First-principles data

1. LuGe3 [Cmcm]: r²SCAN+rVV10 net magnetic moment μ 0.00 μ_B/atom
2. rock-salt calcium monosulfide [Fm-3m], +1.6% biaxial strain parallel to (111): PET-OMat-S (machine-learned potential) atomic volume 23.9 Å^3/atom; vs measured: unstrained CaS (Fm-3m): volume = 23.03 Å³/atom (diffraction)
3. PbSnP2 [R3m], +3% biaxial strain in the (0001) plane: PBE+D3(BJ) softest optical mode frequency at q = 0 (negative if unstable) 36.52 cm⁻¹
4. wurtzite boron monophosphide: RPBE+D3 conduction-band effective mass 0.34 m_0; vs measured: BP (zincblende, F-43m): electron mass = 0.67 m_e (300 K)
5. copper: TPSS density of states within about 0.2 eV of the Fermi energy 0.294 states/eV per atom, mean Fermi velocity ⟨vF⟩ 11.07 10⁵ m/s
6. 3R-silver cobaltite, temperature: 300: r²SCAN+U r2SCAN+U BTE 4ph share of heat-carrying phonon scattering at room temperature 10 %, thermal-conductivity-weighted median phonon mean free path Λ50 at room temperature (Boltzmann transport, r2SCAN with Hubbard U) 101.3 nm
7. alpha-PbO2-type titanium(IV) oxide: HSE06 hybrid DFT computed minimum direct band gap 4.122 eV; vs measured: TiO2 (anatase, I41/amd): smallest direct gap = 3.5 eV
8. HfNbCN [P3m1]: r2SCAN meta-GGA density of states within about 0.2 eV of the Fermi energy 0.149 states/eV per atom, polarization-averaged intraband plasma energy 3.121 eV, bare in-plane plasma frequency ωp,ab 2.648 eV, Drude plasma frequency for light polarized along c 3.898 eV, orientation-averaged ρλ product 30.23 10⁻¹⁶ Ω m², (ρλ)_ab 42.56 10⁻¹⁶ Ω m²
9. BaSrSn [P4/nmm]: r²SCAN+rVV10 density ρ 4.54 g/cm3, energy relative to competing phases 52 meV/atom, cohesion energy 3.30 eV per atom
10. ScCu2Tl [Fm-3m]: r2SCAN meta-GGA enthalpy of formation -0.16 eV per atom
11. lithium magnesium nitride [Pnma]: r2SCAN meta-GGA incompressibility 104 GPa
12. WMoSe2Te2 [P-6m2], Sb substituting for Te, 25% Sb: rev-vdW-DF2 computed ε(lowest unoccupied) − ε(highest occupied) 0.000 eV
13. BaPbSn2O6 [Imm2]: HSE06 hybrid DFT enthalpy of formation -1.80 eV per atom
14. brannerite-type magnesium metavanadate, gap: G0W0: the Bethe-Salpeter equation (on r²SCAN's bands) Eb^BSE (lowest singlet exciton) 0.944 eV, first bright exciton energy above S1 0.000 meV, offset above S1 of the lowest singlet exciton that is not optically dark 0.000 meV, total oscillator strength of the first bright excitonic transition 0.29 per nm³, oscillator strength of the first bright exciton along its strongest polarization direction 0.9 per nm³, E(S1) − E(T1) 400.6 meV
15. PtCu3 [Pm-3m], -0.75% biaxial strain parallel to (111): r2SCAN meta-GGA atomic volume 12.4 Å^3/atom
16. platinum(IV) selenide, Sb_Pt in a sheet, 1-in-12 replacement: r2SCAN meta-GGA lattice parameter a 3.709 Å, vertical height h between the lowest and highest atoms 2.875 Å, mean dopant-site bond length (CN = 6) 2.727 Å, per-atom area change ΔA/A0 0.285 %
17. LiMnVF6 [P312]: DFT (PBE) density ρ 3.62 g/cm3, energy relative to competing phases 26 meV/atom, cohesion energy 4.67 eV per atom; vs measured: LiMnVF6 (trigonal, LiMnGaF6 type, P321): density = 3.705 g/cm³ (X-ray density)
18. Mg2HgIn2 [I4/mmm]: r²SCAN+rVV10 atomic volume 22.3 Å^3/atom
19. Sc2Zr3Pt3 [Cmcm]: r2SCAN meta-GGA net magnetic moment μ 0.00 μ_B/atom
20. SrMg2Sb2 [C2/m]: DFT (PBEsol) incompressibility 41 GPa
21. NiAs-type palladium monoantimonide, +2% biaxial strain parallel to (0001): PET-OMAD-S (machine-learned potential) strain energy 6.983 meV/atom, mean in-plane normal stress in the tension-positive convention 2.708 GPa
22. arsenic(III) selenide [R-3m]: r²SCAN+rVV10 computed EP at the smallest direct gap 0.55 eV
23. fluorite-type PtGa2 [Fm-3m]: DFT (PBEsol) density of states within about 0.2 eV of the Fermi energy 0.381 states/eV per atom, mean Fermi velocity ⟨vF⟩ 10.59 10⁵ m/s, polarization-averaged intraband plasma energy 8.260 eV, orientation-averaged ρλ product 8.077 10⁻¹⁶ Ω m²
24. KLiO [Cmce]: r2SCAN meta-GGA net magnetic moment μ 0.00 μ_B/atom